Task: estimate the r2SCAN result for molybdenum digermanide (MoGe2) [Pnma, #62] (at 300 K).
Answer: median mean free path of heat-carrying phonons 47 nm, median group speed of heat-conducting phonon modes 3.4 km s⁻¹ and median lifetime of heat-carrying phonons 13 ps

Q: What does r2SCAN give for Ir4HgTl3 [P4/mmm, #123]?
A: The cell volume per atom is 18 Å^3/atom.

Task: estimate the r2SCAN result for magnesium orthogermanate (Mg2GeO4) [Fd-3m, #227].
Answer: cell volume per atom 10 Å^3/atom
In experiments on Mg2GeO4 (Fd-3m), the volume is 10.01 Å³/atom (diffraction).

Task: estimate the r2SCAN+U result for AlVW2O8 [P2/c, #13].
Answer: conduction-band density-of-states effective mass 4.4 m_0, electron effective density of states (Nc) at 300 K 2.3e+20 per cm³, ΔE to next CB (same spin) 0.00 eV, hole effective mass 6.1 m_0, DOS effective mass m*_DOS (holes) 7.7 m_0 and VB effective density of states at 300 K 5.3e+20 per cm³

Task: estimate the r2SCAN result for GdAgOSe [P4/nmm, #129] (+1.5% biaxial strain in the (001) plane).
Answer: net magnetic moment μ 1.8 μ_B/atom

Q: What does r2SCAN+U give for CaCrF4 [I4/mcm, #140] (at 300 K)?
A: The lattice heat conductivity is 4.9 W/m·K, the lattice thermal conductivity without isotope scattering is 4.9 W/m·K, the polycrystalline lattice thermal conductivity (100 nm grain size) is 3.6 W/m·K, the lattice heat diffusivity is 1.8 mm²/s, the C_V is 2.74 MJ/(m³ K) and the heat-capacity-weighted anharmonic linewidth-to-frequency ratio in percent is 2.8.

Q: What does HSE06 give for the (100) surface of BaCrF4 [I4/mcm] (ending in 2 F over BaCr, from the bulk band edges)?
A: The surface ionization potential (IP) is 5.8 eV.

Q: What does PBEsol give for LiNi2P2 [I4/mmm, #139]?
A: The crystallographic density D_x is 4.90 g/cm^3, the energy relative to competing phases is -3 meV per atom and the N(E_F) is 0.49 per eV per atom.

Task: estimate the r2SCAN result for the neutral nitrogen interstitial in MgHf4Zr5 [P4/mmm, #123] (40-atom cell, from the pure elements) (remark: doubtful).
Answer: formation energy -4.1 eV

Q: What does GLLB-SC give for iridium diselenide (IrSe2) [Pnma, #62] (on the r2SCAN structure)?
A: The computed electronic band gap is 0.2 eV.
Measurements on it find an optical gap of 1.0 eV (orthorhombic, polycrystal, p-type, approximate value).

Task: estimate the r2SCAN result for Ti4Mn3Cu [P4/mmm, #123].
Answer: orbital-resolved DOS at E_F for Ti 3d (eV⁻¹ per Ti atom) 0.73, orbital-resolved DOS at E_F for Mn 3d (eV⁻¹ per Mn atom) 0.73 and orbital-resolved DOS at E_F for Cu 3d (eV⁻¹ per Cu atom) 0.24

Q: What does r2SCAN give for Ca5In2Sn [I4/mcm, #140]?
A: The C11 is 52.3 GPa, the C12 is 21.3 GPa, the C13 is 23.2 GPa, the C33 is 35.4 GPa, the C44 is 22.6 GPa and the C66 is 28.0 GPa.